First-principles data

Ba3SrMg4F16 in Cm
functional: r2SCAN meta-GGA
remark: signs depend on the cell's orientation
Pockels coefficient r31: -1.80 pm/V
Pockels coefficient r13: 0.67 pm/V
Pockels coefficient r23: 0.67 pm/V
Pockels coefficient r62: 0.36 pm/V
Pockels coefficient r33: -0.36 pm/V
Pockels coefficient r11: 0.34 pm/V

K3ErY2O6 in C2/m
functional: r²SCAN shifted to the HSE06 gap
remark: 4f levels left out
direct optical absorption onset E_onset at 1 μm⁻¹: 5.87 eV
computed offset of the absorption onset above the band gap: 0.25 eV
direct optical absorption onset E_onset at 10 μm⁻¹: 6.00 eV
absorption coefficient at 589 nm from direct transitions: 0.00 per μm
ideal solar cell efficiency for a 0.5 μm thick absorber with direct absorption only: 0.0 %

Y4CNS2 in P2/m
functional: r2SCAN meta-GGA
ρλ product along the least favorable axis: 24.5 ×10⁻¹⁶ Ω m²

Bi3O3(AsO4) in R3m, hole-type charge carriers
functional: r²SCAN with spin–orbit coupling
Seebeck coefficient S at T = 600 K and doping concentration 1e+18 cm⁻³: 787 uV/K
Seebeck coefficient S at T = 600 K and doping concentration 1e+19 cm⁻³: 589 uV/K
Seebeck coefficient S at T = 600 K and doping concentration 1e+20 cm⁻³: 390 uV/K
Seebeck coefficient S at T = 600 K and doping concentration 1e+21 cm⁻³: 192 uV/K

TeF4 (tellurium tetrafluoride) in P212121, hole-type charge carriers
functional: HSE06 with spin–orbit coupling
Seebeck coefficient S at T = 300 K and doping concentration 1e+18 cm⁻³: 639 uV/K
Seebeck coefficient S at T = 300 K and doping concentration 1e+19 cm⁻³: 441 uV/K
Seebeck coefficient S at T = 300 K and doping concentration 1e+20 cm⁻³: 250 uV/K
Seebeck coefficient S at T = 300 K and doping concentration 1e+21 cm⁻³: 96 uV/K

kesterite Ag2ZnGeS4 in I-4
functional: r2SCAN meta-GGA
largest ωLO among the polar modes: 396 cm^-1

Zr2CoRu in P4/mmm
functional: r2SCAN meta-GGA
plasma energy ħω_p: 5.00 eV
RMS Fermi velocity: 5.79 ×10⁵ m/s
ρ·λ: 11.9 ×10⁻¹⁶ Ω m²
lowest Drude plasma frequency: 4.97 eV
ħω_p (max): 5.05 eV
product of bulk resistivity and mean free path (ρ0λ) along the optimal axis: 11.7 ×10⁻¹⁶ Ω m²

Tl2AgNpCl8 in P2/m
functional: r²SCAN+U
volume: 32 Å^3/atom

V4NiPd in Cmmm, -3% biaxial strain parallel to (001)
functional: HSE06 hybrid DFT
lowest zone-center optical phonon frequency (negative if imaginary): 105.0 cm^-1

Mg2SnF6 in P-31m
functional: a hybrid's calculation of manganese's light (HSE06 ΔSCF on r²SCAN+U's structure, scaled to measurement)
emission energy Eem of Mn²⁺: 2.016 eV

Sr2Rh4GeAs3 in P-4m2
functional: r2SCAN meta-GGA
400–700 nm absorption cross section per volume of a sphere in water in the small-particle limit: 27 μm²/μm³
700–1350 nm absorption cross section per volume of a sphere in water in the small-particle limit: 6.1 μm²/μm³

CsSr2I4Cl in Cmcm, temperature: 300
functional: Boltzmann equation in PET-MAD, on a structure that the potential relaxed and DFT didn't
average lattice thermal conductivity at 300 K from the Boltzmann transport equation with a machine-learned potential: 0.50 W/mK
κL along the highest-κL direction (BTE, MLIP, 300 K): 0.75 W/mK
smallest principal value of the MLIP-based BTE lattice thermal conductivity tensor at 300 K: 0.29 W/mK
anisotropy factor κ_lat(max)/κ_lat(min) at T = 300 K from the BTE with MLIP force constants: 2.57
average lattice thermal conductivity without isotope scattering at 300 K from the Boltzmann transport equation with a machine-learned interatomic potential: 0.50 W/mK
mean relative phonon linewidth at 300 K (BTE, machine-learning potential): 4.38 %

Pb3Te2Br2 in R-3m
functional: HSE06 hybrid DFT
computed smallest direct gap: 1.73 eV

BaPtIn2Sn in I4mm
functional: r2SCAN meta-GGA
elastic stiffness C11: 97.5 GPa
elastic stiffness C12: 30.2 GPa
elastic stiffness C13: 52.5 GPa
elastic stiffness C33: 97.6 GPa
elastic stiffness C44: 24.7 GPa
elastic stiffness C66: 27.5 GPa

ErSi on Si(001), with segregated Ba
functional: r2SCAN meta-GGA
interface energy E_int: 0.76 J/m^2

ZnO (zinc oxide)
functional: revPBE
compression modulus: 120 GPa
measured: bulk modulus = 142.6 GPa (wurtzite, x-ray diffraction under pressure)